InAlNSb (R3m) by PBEsol → bulk modulus 71 GPa
rhombohedral KLaO$_2$ (potassium lanthanum oxide) (No. 166) by PET-OMAD-S (machine-learned potential) → bulk modulus 98 GPa
hexagonal intermetallic CuPt (No. 187) by PET-OMAD-S (machine-learned potential) → bulk modulus 203 GPa
monoclinic TbSc$_4$S$_5$ (terbium scandium sulfide) (No. 12) by r2SCAN → bulk modulus 105 GPa
trigonal Ba$_2$Ce$_2$Mg$_2$N$_5$ (barium cerium magnesium nitride) (No. 164) by r2SCAN → bulk modulus 104 GPa
rhombohedral In$_2$NP (No. 160) by PET-OMAD-S (machine-learned potential) → bulk modulus 86 GPa
tetragonal BeSO$_4$ (No. 82) by PET-OMat-S (machine-learned potential) → bulk modulus 34 GPa
LaCuZn2 (Cmcm) by PBE → bulk modulus 67 GPa
In (Cmce) by PBEsol → bulk modulus 39 GPa; vs expt.: In (fct, I4/mmm): bulk modulus = 41.1 GPa
VCoSi (F-43m) by PET-OMat-S (machine-learned potential) → bulk modulus 190 GPa
changchengite (BiIrS) by r²SCAN+rVV10 → bulk modulus 144 GPa
trigonal Cs$_2$GaIO$_6$ (No. 164) by r²SCAN+rVV10 → bulk modulus 40 GPa
D022 CrNi$_3$ by r2SCAN → bulk modulus 201 GPa
WMoCGe (P3m1) by PBEsol → bulk modulus 275 GPa
cubic Sr$_4$TeO$_3$ (No. 221) by PBEsol → bulk modulus 57 GPa
Nb2MoRu (P4/mmm) by r2SCAN → bulk modulus 238 GPa
trigonal intermetallic CrMnFe$_2$ (No. 164), ISPIN = 1 by PBE → bulk modulus 276 GPa
rhombohedral BaGeF$_6$ (No. 166) by r2SCAN → bulk modulus 61 GPa
cubic CuAg$_3$I$_4$ (copper silver iodide) (No. 215) by PBEsol → bulk modulus 37 GPa
TiRu (Pm-3m), on the lattice of HfRu by SevenNet-0 (machine-learned potential) → bulk modulus 107 GPa
monoclinic HgCd$_3$S$_3$Te (No. 8) by Stillinger-Weber (force field) → bulk modulus 57 GPa
rhombohedral intermetallic YCu (No. 166) by PBEsol → bulk modulus 78 GPa; vs expt.: YCu (Pm-3m): bulk modulus = 70.1 GPa (single crystal, from measured single-crystal elastic constants)
hexagonal intermetallic HfIr$_2$Be$_3$ (No. 191) by PBE → bulk modulus 190 GPa
rhombohedral Al$_4$C$_3$, biaxially strained by -1% in the (0001) plane by PBEsol → bulk modulus 177 GPa; vs expt.: unstrained Al4C3 (R-3m): bulk modulus = 233 GPa